Calculated properties

MgLaCoAl2 (No. 123), neutral Al_La, 30-atom cell by HSE12s => density of states within about 0.4 eV of the Fermi level 0.402 states/eV per atom
TiWMo4Cr2C8 (Fmm2) by vdW-DF-C09 => density of states within about 0.4 eV of the Fermi level 0.456 states/eV per atom
GePoTe (No. 11) by r2SCAN+rVV10 => density of states within about 0.4 eV of the Fermi level 0.402 states/eV per atom
L12 ScGa3 (No. 221) by HSE06 => density of states within about 0.4 eV of the Fermi level 0.337 states/eV per atom
Na2TiAlTe4 (No. 164), 2 + 2 superlattice by vdW-DF2 => density of states within about 0.4 eV of the Fermi level 0.453 states/eV per atom, spin polarisation near the Fermi level 74.04 %, largest spin moment on one atom 0.882 μB
Hf3MnN (Cmcm) by HSE06 => density of states within about 0.4 eV of the Fermi level 0.513 states/eV per atom
HfGaSn2 (No. 139) by PBEsol => density of states within about 0.4 eV of the Fermi level 0.578 states/eV per atom
Nb6CrOsRu4 (No. 71) by PBEsol => density of states within about 0.4 eV of the Fermi level 0.943 states/eV per atom
Hf2ZrTaTi8 (No. 12) by OFR2 => density of states within about 0.4 eV of the Fermi level 1.142 states/eV per atom
SrCaAu2Ag2 (No. 12) by vdW-DF-cx => density of states within about 0.4 eV of the Fermi level 0.346 states/eV per atom
rhombohedral Y2Fe17 (R-3m) by PBEsol => density of states within about 0.4 eV of the Fermi level 1.325 states/eV per atom, spin polarisation near the Fermi level 2.64 %, largest spin moment on one atom 2.395 μB; vs measured: ordered moment = 1.88 μB (for Fe, 10 K, neutron powder diffraction)
Si5Se6 (C2/m) by PBEsol => density of states within about 0.4 eV of the Fermi level 0.338 states/eV per atom